formula	symmetry	system	theory	remark	result	expt.
monoclinic LaMoO4Br	Pc	-	r2SCAN	-	electron Fröhlich coupling constant 6.95; Fröhlich polaron coupling constant for holes 3.60; h⁺ polaron binding energy 162 meV; ⟨ħω_LO⟩ 43 meV	-
tetragonal TiGa3	I4/mmm	-	r2SCAN	-	volumetric mass density 6.95 g/cm3; decomposition energy ΔEd (compound minus competing phases) 28 meV/atom; cohesive energy per atom 3.67 eV/atom; N(EF) 0.26 per eV per atom	-
FeRhS4	P21/c	(010) surface, 5.5 Å film	HSE06	-	DOS near EF (about ±0.2 eV) 0.455 states/eV per atom	-
rhombohedral CdCN2	R-3m	substitutional cobalt on the cadmium site (CoCd)	r2SCAN with HSE06 band edges	-	free-to-bound emission linewidth at 300 K (hole capture in charge state -1) 0.56 eV	-
tetragonal Zr2TiO6	P4_2/mnm	absolute temperature 300 K	r2SCAN	-	wavenumber below which vibrational modes carry 50% of the heat current 96 cm-1; wavenumber below which vibrational modes carry 90% of the heat current 266 cm-1	-
monoclinic Ba2Pt2GaSn3	Cm	-	r2SCAN	-	volume-normalised absorption cross-section of a small spherical particle in water over 400–700 nm 18 μm²/μm³; volume-normalised absorption cross-section of a small spherical particle in water over 700–1350 nm 8.2 μm²/μm³	-
monoclinic LaSe2	P2_1/c	-	HSE06 + spin-orbit coupling	-	S (undoped, 600 K) 206 μV/K; S (undoped, 900 K) 168 μV/K	-
ZrVTe4	C2/m	-	r2SCAN+rVV10	-	net magnetisation M of the isolated layer 1.48 μB per formula unit; out-of-plane distance between a layer's outermost nuclei 3.62 angstrom; monolayer strain on release from the crystal -0.8 %; bulk interlayer spacing 6.70 angstrom; shortest interlayer contact distance d_min 3.80 angstrom	-
film of ZrGe on GaSb (110)	-	-	r2SCAN	-	interfacial energy 0.84 J/m2	-
monoclinic SrLaO2(O2)	Cm	(100) surface plane, terminated by O over O, O and La, from the bulk band edges	HSE06	-	surface electron affinity χ 5.5 eV	-
Cs2Ce2NpS6	C2/m	-	r2SCAN+rVV10	-	magnetic polarization J 0.16 T	-
orthorhombic CsAu2PSe4	I222	-	r2SCAN+rVV10	-	valence-band separation Ev1 − Ev2 0.30 eV	-
trigonal MoCl4	P-31m	-	r2SCAN+U+rVV10	-	mean Bader charge on molybdenum atoms 1.96 e; mean Bader charge on chlorine atoms -0.49 e	-
SrCaMgSbAs	Cmc21	O on As's site	r2SCAN+rVV10 with HSE06 band edges	-	free-to-bound emission linewidth at 300 K (hole capture in charge state 0) 0.37 eV	-
enstatite (MgSiO3)	-	silicon-on-magnesium antisite defect (SiMg), 8c lattice site at (0.14, 0.12, 0.15) in reduced coordinates	HSE06	further charges may be stable	(+2/0) charge transition level above the VBM 4.85 eV; (+2/0) charge transition level below the CBM 1.91 eV	-
RbVOF3	Pbam	-	r2SCAN+U and HSE06	-	frequency of the most intense IR-active phonon 496 cm-1; integrated intensity of the strongest infrared absorption band 440 km/mol; total IR intensity 1936 km/mol; maximum polar-mode LO frequency ωLO 1058 cm-1	-
cubic SrLaCrGeO6	F-43m	-	HSE06	-	calculated direct band gap 3.65 eV	-
cubic Ac3BiS3	P2_13	neutral sulfur-site vacancy (VS)	r2SCAN+rVV10	-	change in total supercell magnetisation on introducing a vacancy 0.00 Bohr magnetons	-
orthorhombic SrSnO3	Cmcm	-	rigid-ion Morse (force field)	-	average volume per atom 13 A^3/atom	SrSnO3 (Pnma): volume 13.13 Å³/atom (diffraction)
Ta9V2S2	I4/mmm	-	r2SCAN	-	maximum atomic magnetic moment μ_max 0.83 Bohr magnetons; magnetic polarization J 0.00 T; magnitude of the spin polarization at the Fermi level 0.00 %; E(lowest non-FM order) − E(FM) -4.6 meV per magnetic atom	-
orthorhombic Hf6VZn5	Cmmm	-	r2SCAN	-	shortest Hf–Zn bond length 2.80 angstrom; shortest Hf–V bond length 2.85 angstrom	-
rhombohedral Ag2CuAl2(11-20) surface	R3m	d_slab = 7.1 Å	HISS	-	calculated E_gap 0.0 eV	-
cubic BaNi4Sn12	Im-3	-	r2SCAN	-	calculated E_gap 0.0 eV	-
kurgantaite (SrCaB5O9Cl·H2O)	-	-	r2SCAN	signs depend on the cell's orientation	d32 (SHG) -0.39 pm/V; d16 (SHG) 0.33 pm/V; d23 (SHG) 0.14 pm/V; d14 (SHG) 0.09 pm/V	-